First-principles data

crystal	symmetry	system	theory	result	lab value
Ti3Fe2In	P4/mmm	-	PBEsol+DMFT	Sommerfeld parameter γ 16.056 mJ/(mol K²)	-
RbUO3	Pm-3m, cubic	-	r2SCAN+U	entropy of lattice vibrations at 50 K 11.0 J/(mol K); entropy of lattice vibrations at 100 K 40.5 J/(mol K); entropy of lattice vibrations at 200 K 96.0 J/(mol K); entropy of lattice vibrations at 298 K 137.0 J/(mol K); entropy of lattice vibrations at 600 K 218.0 J/(mol K); entropy of lattice vibrations at 1000 K 280.0 J/(mol K)	-
dolomite CaMg(CO3)2	R-3	-	r2SCAN, harmonic, at constant volume	CV(298 K) from r2SCAN harmonic phonons 153 J/(mol K)	heat capacity = 157.5 J/(mol K) (298.15 K, evaluated compilation)
La6CoRh	R-3, rhombohedral	-	r2SCAN	E_above_hull 75 meV/atom; crystal binding energy relative to isolated atoms 4.41 eV/atom; electronic DOS g(EF) 0.93 per eV per atom; unenhanced Sommerfeld coefficient γ 17.60 mJ/(mol K²); mass density 6.09 g/cm³	-
CaB6	Pm-3m	-	r2SCAN	entropy of lattice vibrations at 50 K 4.2 J/(mol K); entropy of lattice vibrations at 100 K 17.5 J/(mol K); entropy of lattice vibrations at 200 K 48.3 J/(mol K); entropy of lattice vibrations at 298 K 79.1 J/(mol K); entropy of lattice vibrations at 600 K 161.7 J/(mol K); entropy of lattice vibrations at 1000 K 239.4 J/(mol K)	standard entropy = 18.47 cal/(mol K) (298 K)
TiGeO4	I-4m2, tetragonal	-	PET-OMAD-S (machine-learned potential)	mean linear expansion coefficient α at 300 K 3.590 ppm/K; Grüneisen parameter at 300 K 0.745; heat capacity Cp at 300 K 108.72 J/(mol K); standard entropy at 298.15 K 94.08 J/(mol K)	-
VRh	Pm-3m, cubic	-	PBEsol+DMFT	Sommerfeld parameter γ 26.08 mJ/(mol K²)	-
Y6MgAg5	Immm, orthorhombic	-	r2SCAN	E_above_hull 10 meV/atom; crystal binding energy relative to isolated atoms 3.68 eV/atom; electronic DOS g(EF) 0.61 per eV per atom; unenhanced Sommerfeld coefficient γ 17.3 mJ/(mol K²); mass density 6.24 g/cm³	-
TaIrCu4	F-43m, cubic	-	r2SCAN	E_above_hull 47 meV/atom; crystal binding energy relative to isolated atoms 5.28 eV/atom; electronic DOS g(EF) 0.15 per eV per atom; unenhanced Sommerfeld coefficient γ 2.16 mJ/(mol K²); mass density 13.83 g/cm³; ΔHf (incl. SOC) -0.174 eV/atom	-
V5Ga2C3	R-3m, rhombohedral	-	r2SCAN	E_above_hull 0.0 meV/atom; crystal binding energy relative to isolated atoms 5.78 eV/atom; electronic DOS g(EF) 0.51 per eV per atom; unenhanced Sommerfeld coefficient γ 12.0 mJ/(mol K²); mass density 6.38 g/cm³	-
Ti6In2N	Fm-3m	-	PBEsol+DMFT	Sommerfeld parameter γ 52.281 mJ/(mol K²)	-
FeCo2Ge4	C2/m, monoclinic	+0.8% isotropic strain within the (001) plane	PBEsol+DMFT	Sommerfeld parameter γ 24.640 mJ/(mol K²)	-
ZrNBr	R-3m	-	r2SCAN+rVV10	CV at 50 K 13.8 J/(mol K); CV at 100 K 33.0 J/(mol K); CV at 200 K 51.9 J/(mol K); CV at 298 K 61.2 J/(mol K); CV at 600 K 70.5 J/(mol K); CV at 1000 K 73.2 J/(mol K)	-
ZrAuAl	F-43m	-	PET-OMAD-S (machine-learned potential)	min. optical phonon freq. at Γ (imag. as negative) 193.9 cm^-1; mean linear expansion coefficient α at 300 K 7.969 ppm/K; Grüneisen parameter at 300 K 1.613; heat capacity Cp at 300 K 70.38 J/(mol K); standard entropy at 298.15 K 95.79 J/(mol K)	-
CaIrSi3	I4mm, tetragonal	-	PBEsol + spin-orbit coupling	superconducting gap Δ 0.35 meV; relative spread of the superconducting gap 36 %; London length λL 57 nm; coherence length 220 nm; Sommerfeld constant γ including the electron-phonon factor (1 + λ) 7.1 mJ/(K² mol of formula units); total density of states at EF (spin up + spin down) 0.39 per eV per atom	Sommerfeld coefficient = 6.6 mJ/(mol K²) (from 0.35 to 5 K, by heat capacity, on single crystals)
divanadium nitride (V2N)	P42/mnm, tetragonal	-	PBEsol+DMFT	Sommerfeld parameter γ 9.240 mJ/(mol K²)	-